DFT results

Sn₂LiK (No. 15), no spin by r²SCAN → density 3.51 g/cm³, cohesive energy 2.50 eV/atom
Nb₂CuRu (No. 123) by PBEsol → volume 15.1 Å³/atom
NiGa (P6/mmm) by a learned potential, harmonic, on a structure that the potential relaxed and DFT didn't → lowest optical phonon at Γ (negative if imaginary) by a learned potential 102 cm⁻¹, highest phonon at Γ without the LO shift by a learned potential 333 cm⁻¹, lowest phonon among the waves that double the cell (negative if imaginary) by a learned potential 72 cm⁻¹, most imaginary phonon (negative, or 0 if there is none) by a learned potential 0 cm⁻¹, top of the phonon spectrum by a learned potential 357 cm⁻¹, mean phonon frequency by a learned potential 185 cm⁻¹
LiNpO4 (Cmmm) by r²SCAN → density 7.04 g/cm³, cohesive energy 5.45 eV/atom
PbGeB₂O₆ (No. 148) by r²SCAN → density 5.98 g/cm³, energy above competing phases 26 meV/atom, cohesive energy 5.73 eV/atom
PaSmN₂ (No. 166) by r²SCAN → formation energy -1.80 eV/atom
Sr₂SeO (No. 123) by PBEsol (remark: doubtful: the cell and its end members may not have kept one structure) → energy of mixing from SrO and SrSe in the Fm-3m structure 355.1 meV/atom
3R-Lu₂CCl₂ by r2SCAN+rVV10 (remark: or more) → electron mass in the heaviest direction 50 mₑ
PdCs₃Cl (No. 161) by r2SCAN+rVV10 → density 3.68 g/cm³, energy above competing phases 120 meV/atom, cohesive energy 2.44 eV/atom
BiSr₂Li (No. 225) by HSE06 → calculated band gap 0.00 eV
AlMoLiSi (No. 119) by r²SCAN → density 4.88 g/cm³, cohesive energy 4.12 eV/atom, states at Fermi level 0.113 per eV per atom
Co₂O₅P (No. 15) by PBE0 → largest atomic moment 3.03 μB, magnetisation 0.00 T
Ac₂SbTe (No. 141) by PBEsol → density 7.94 g/cm³, states at Fermi level 0.42 per eV per atom
double perovskite WCoBa₂O₆, transition: Néel by r2SCAN+U fit to orders, Monte Carlo → Néel temperature by the fit to orders 21 K; vs measured: Néel temperature 14 K (from the magnetic susceptibility, on a single crystal)
spinel cadmium indate (No. 227) by PBEsol → density 6.907 g/cm³, mean distance to the nearest neighbour 2.191 Å, lattice constant a 9.209 Å, mean distance from Cd to its 4 nearest neighbours 2.200 Å; vs measured: density 6.92 g/cm³ (spinel, powder), a = 9.115 Å (spinel)
NbTaLiKO₆ (No. 146) by r²SCAN → calculated smallest direct gap 3.095 eV